VRuAs (F-43m, #216), electrons by r²SCAN + SOC (remark: The undoped crystal's own electrons and holes change the coefficient by 10 μV/K or more up to 10¹⁹ per cm³ at 600 K and up to 10²⁰ at 900 K, and the second set's often at heavier doping and lower temperature too. Those values hang on the gap, and on giving electrons and holes the same relaxation time. r2SCAN usually makes a gap too narrow. HSE06 gives these bands a gap of 1.08 eV) -> thermopower S with 1e+18 carriers/cm³ at 300 K -502 μV/K, thermopower S with 1e+19 carriers/cm³ at 300 K -307 μV/K, thermopower S with 1e+20 carriers/cm³ at 300 K -133 μV/K, thermopower S with 1e+21 carriers/cm³ at 300 K -77 μV/K
PbNp2Br8 (C2/m, #12) by hybrid DFT (HSE06) -> calculated direct gap E_g^dir 3.12 eV
chalcopyrite CdSiP2, phosphorus vacancy by hybrid DFT (HSE06) (remark: further charges may be stable) -> E(+3/+1) - E_VBM 0.31 eV, E_CBM - E(+3/+1) 1.70 eV, E(+1/0) - E_VBM 0.86 eV, E_CBM - E(+1/0) 1.15 eV, E(0/-1) - E_VBM 1.03 eV, E_CBM - E(0/-1) 0.99 eV
CaCu2AgAl2 (Cmmm) by DFT (r2SCAN) -> real part of the dielectric function at 633 nm -6.5, imaginary part of the relative permittivity at 633 nm 11
Tl2TeI6 (P2_1/c, #14) by r²SCANh -> unit-cell parameter a 7.862 Å, b-axis lattice constant 8.571 Å, unit cell dimension c 13.704 Å, lattice angle β 124.27 °; vs measured: a = 7.765, b = 8.174, c = 13.756 Å (X-ray powder diffraction, on the paper's own axes)
CsMnPuF6 (P312, #149) by r²SCAN+U shifted to the HSE06 gap -> direct optical absorption onset E_onset at 1 μm⁻¹ 5.74 eV, calculated E_onset − E_g 2.02 eV, direct optical absorption onset E_onset at 10 μm⁻¹ 7.02 eV, coefficient of direct absorption for 589 nm light 0.00 per μm, ideal solar cell efficiency for a 0.5 μm thick absorber with direct absorption only 0.0 %
amorphous titanium niobium oxide (Nb/(Ti+Nb) = 0.08) by r²SCAN+rVV10 (remark: a learned potential made the glass) -> ε_∞ 5.63, total static dielectric constant 34.3
SnB2O3F2 (P31m), O vacancy by DD-RSH-CAM (remark: further charges may be stable) -> E(+2/0) - E_VBM 3.81 eV, E_CBM - E(+2/0) 3.36 eV, E(0/-2) - E_VBM 5.48 eV, E_CBM - E(0/-2) 1.70 eV
Ba3W2O9 (R-3c, #167), temperature: 900, bands: hse06, carriers: electrons, doping: 19 by strained cells' stresses (r²SCAN) -> longitudinal (P-wave) modulus fed into AMSET 111 GPa
Sr3AuAl3Ge2 (P-62m) by DFT (r2SCAN) -> elastic stiffness constant C11 89.1 GPa, elastic stiffness constant C12 35.8 GPa, elastic stiffness constant C13 35.3 GPa, elastic stiffness constant C33 127 GPa, elastic stiffness constant C44 57.0 GPa
SrAl2GeO6 (C2/c, #15), substitutional nitrogen impurity at the oxygen site, frac. coords [0.14, 0.21, 0.7], Wyckoff symbol 8f by r²SCAN with HSE06 band edges -> number of unpaired electrons per defect of charge +1 2, number of unpaired electrons per defect of charge 0 1, number of unpaired electrons per defect of charge -1 0.00
SrSiP2 (I-42d) by DFT (r2SCAN) -> electronic part of the relative permittivity (ε_el) 8.50, ionic permittivity 6.95, refr. index 2.92, Δn 0.217, reflectance R (hν < E_g) 0.239, electronic part of the polarisability (α_el) 15.7 Å³ per formula unit
Li2Mg2P3O9N (P2_13, #198), substitutional fluorine impurity at the oxygen site, crystallographic site 12b, atomic coordinates (0.01, 0.89, 0.21) by DD-RSH-CAM -> E(+1/-1) - E_VBM 6.29 eV, E_CBM - E(+1/-1) 3.86 eV
InS (Pnnm, #58) by DFT (r2SCAN) -> V/N 25 A^3/atom; vs measured: volume 23.29 Å³/atom (diffraction)
BaIr2GaB (I4mm, #107) by DFT (r2SCAN) -> Ga NQCC (absolute value) 16.5 MHz, highest NQR transition frequency for Ga 8.25 MHz, principal EFG component V_zz at the B site 2.32 ×10²¹ V/m², η_Q(B) 0.00, B NQCC (absolute value) 2.28 MHz, highest NQR transition frequency for B 1.14 MHz
Al0.9375Ga0.0625As0.75Sb0.25/GaAs on GaAs(001) by HSE06 + SOC -> conduction-band edge of GaAs above that of Al0.9375Ga0.0625As0.75Sb0.25 -0.046 eV, valence-band edge of Al0.9375Ga0.0625As0.75Sb0.25 above that of GaAs -0.059 eV, calculated band gap E_g of Al0.9375Ga0.0625As0.75Sb0.25 1.408 eV, calculated band gap E_g of GaAs 1.304 eV
Sc4PdAg2Al (R-3m, #166) by DFT (r2SCAN) -> interband contribution to ε_2 at 0.5 eV 57, interband contribution to ε_2 at 0.75 eV 34, interband contribution to ε_2 at 1 eV 21, interband contribution to ε_2 at 1.25 eV 15, interband contribution to ε_2 at 1.5 eV 12, interband contribution to ε_2 at 2 eV 12
(100)-oriented MoNi5 surface (Cmmm, #65), film thickness 3.6 Å by DFT-PBEsol -> vacuum work function 5.0 eV
NaAgCdS2 (P3m1, #156) by DFT-PBEsol -> Hill-averaged shear modulus G_H 14.76 GPa, isotropic Young's modulus in the Voigt–Reuss–Hill (VRH) scheme 39.23 GPa, elastic tensor component C11 78.94 GPa, elastic tensor component C12 41.62 GPa, elastic tensor component C13 18.81 GPa, elastic tensor component C33 47.79 GPa
trirutile MgTa2O6 by DFT (r2SCAN) -> bulk elastic modulus 194 GPa; vs measured: bulk modulus 205.8 GPa (powder, high-pressure synchrotron X-ray diffraction)
MoTa3Nb2C3 (P3m1, #156) by DFT-PBEsol -> minimum optical phonon frequency ω_min at the Γ point (imaginary modes negative) 58.61 cm⁻¹, ab-plane electron-phonon resistivity at 300 K 21.44 micro-ohm cm, phonon-induced electrical resistivity in the c direction at 300 K 18.93 micro-ohm cm, total EPC strength λ 0.221, mean free path of electrons at 300 K 12.19 nm
ZnMnCr4Se8 (F-43m, #216) by DFT (r2SCAN) -> principal EFG component V_zz at the Zn site 0.00 ×10²¹ V/m², principal EFG component V_zz at the Mn site 0.00 ×10²¹ V/m², principal EFG component V_zz at the Cr site -0.91 ×10²¹ V/m², η_Q(Cr) 0.00, Cr NQCC (absolute value) 3.28 MHz, highest NQR transition frequency for Cr 1.64 MHz
Ca3Rh2As3 (Cmcm, #63) by DFT (r2SCAN) -> Ca 3d projected DOS at the Fermi level (states/eV per Ca atom) 0.26, Rh 4d projected DOS at the Fermi level (states/eV per Rh atom) 0.76, As 4s projected DOS at the Fermi level (states/eV per As atom) 0.024, As 4p projected DOS at the Fermi level (states/eV per As atom) 0.39
Ta5V (P-3m1) by hybrid DFT (HSE06) -> calculated band gap 0.0 eV